Q: What does r²SCAN give for monoclinic Ba2NbO(PO4)2F in P21?
A: The largest linear electro-optic coefficient is 1.51 pm/V, the (n³r)_max is 7.67 pm/V and the maximum electro-optic figure of merit n³r/ε (ε along the field) is 0.75 pm/V.

Q: What does r²SCAN give for BaRhNpS3 in P21/m?
A: The magnetic moment on the rhodium atom is -0.31 μB and the magnetic moment on the neptunium atom is 3.47 μB.

Task: estimate the r2SCAN+rVV10 result for tetragonal Sr4BiPO in I4mm (at T = 300 K).
Answer: ω at 50% κ_ph accumulation (100 nm grains) 63 1/cm and ω at 90% κ_ph accumulation (100 nm grains) 312 1/cm

Q: What does r2SCAN+rVV10 give for orthorhombic Ca5Ge2Sb2 in Cmce?
A: The V_zz(Ge) is -1.50 ×10²¹ V/m², the asymmetry parameter of the electric field gradient at Ge is 0.92, the magnitude of the Ge quadrupole coupling constant is 7.12 MHz, the highest pure quadrupole resonance frequency of germanium is 1.10 MHz, the V_zz(Sb) is -2.47 ×10²¹ V/m² and the asymmetry parameter of the electric field gradient at Sb is 0.56.

Q: What does r²SCAN give for tetragonal La4ScAg5 in P4/mmm?
A: The average Bader volume of La is 24.8 Å3, the average Bader volume of Sc is 13.1 Å3 and the average Bader volume of Ag is 29.6 Å3.

Task: estimate the r²SCAN result for orthorhombic Y2Ir3Al5 in Cmc21.
Answer: 4d-projected local density of states at the Fermi level per eV per yttrium atom 0.56, 5d-projected local density of states at the Fermi level per eV per iridium atom 0.37 and 3p-projected local density of states at the Fermi level per eV per aluminum atom 0.35

Task: estimate the a learned potential result for amorphous S0.4As0.27Ge0.18Si0.15.
Answer: density (d) 3.037 g/cm³, atomic density 36.33 atoms/nm³ and average coordination 2.918

Task: estimate the r2SCAN with HSE06 band edges result for phosphorus on the gallium site (PGa) in orthorhombic Ga5P3Se3 in Pmm2 (1a (0, 0, 0)) (remark: further charges may be stable).
Answer: no-phonon line energy for hole trapping by the defect in charge state -1 1.15 eV, E_rel (h⁺ capture at q = -1) 0.36 eV, average phonon energy ⟨ħω⟩ for hole trapping at a defect of charge -1 26 meV, lower-bound estimate of the Huang–Rhys parameter S for hole trapping in charge state -1 13.6, classical energy barrier for hole capture by multiphonon emission at charge -1 0.43 eV and E_em (radiative h⁺ capture, initial charge -1) 0.79 eV

Task: estimate the r²SCAN result for TlNdMo2O8 in P4/nnc (at 300 K).
Answer: cubic-to-harmonic force ratio in percent at classical thermal displacements 14 and off-diagonal contribution to lattice thermal conductivity in percent 30

Q: What does r2SCAN-L give for orthorhombic Nb2PdSi2 in Immm (ε_[100] = -0.75%, uniaxial)?
A: The atomic volume is 15 A^3/atom.

Q: What does rev-vdW-DF2 give for r-BN (remark: doubtful: two programs disagree under rev-vdW-DF2)?
A: The average κ_L at 300 K is 207.2 W m⁻¹ K⁻¹, the in-plane (⊥ c) lattice thermal conductivity at 300 K is 306.7 W m⁻¹ K⁻¹, the κ_L along the c axis at 300 K is 8.371 W m⁻¹ K⁻¹ and the mean phonon thermal conductivity κ_ph at 300 K, excluding phonon-isotope scattering is 255.5 W m⁻¹ K⁻¹.
Experiment gives BN (P63/mmc) a thermal conductivity of 390 W/(m K) (polycrystal, in the basal plane, 295 K, steady state). Experiment gives BN (hexagonal (α-BN), P63/mmc) a thermal conductivity of 2.9 W/(m K) (along c). Experiment gives BN (phase not stated) a thermal conductivity of 60 W/(m K) (ceramic, 298 to 373 K).

Task: estimate the r²SCAN result for HgMo6S8 Chevrel phase (remark: metallic, and in good metals electrons carry most of the heat).
Answer: bulk-to-shear modulus ratio 2.65, longitudinal speed of sound 4.16 km s⁻¹, shear wave velocity 2.08 km s⁻¹, average sound velocity 2.34 km s⁻¹, Debye temperature 262 K and theoretical minimum κ_L 0.66 W m⁻¹ K⁻¹

Task: estimate the r2SCAN+U result for orthorhombic Rb2MnO3 in Cmcm.
Answer: CBM effective mass 3.90 mₑ

Q: What does r²SCAN give for hexagonal BaSr2Au6 in P6/mmm?
A: The optical dielectric constant (real part, 633 nm) is -1.5 and the absorptive part ε_2 of the complex permittivity for 633 nm light is 13.

Task: estimate the HSE result for Ba2IClF2 in P4mm.
Answer: theoretical band gap 5.6 eV

Q: What does r²SCAN give for monoclinic AuSbO3 in C2/m?
A: The Au phonon band center is 94 1/cm, the Sb phonon band center is 232 1/cm and the O phonon band center is 476 1/cm.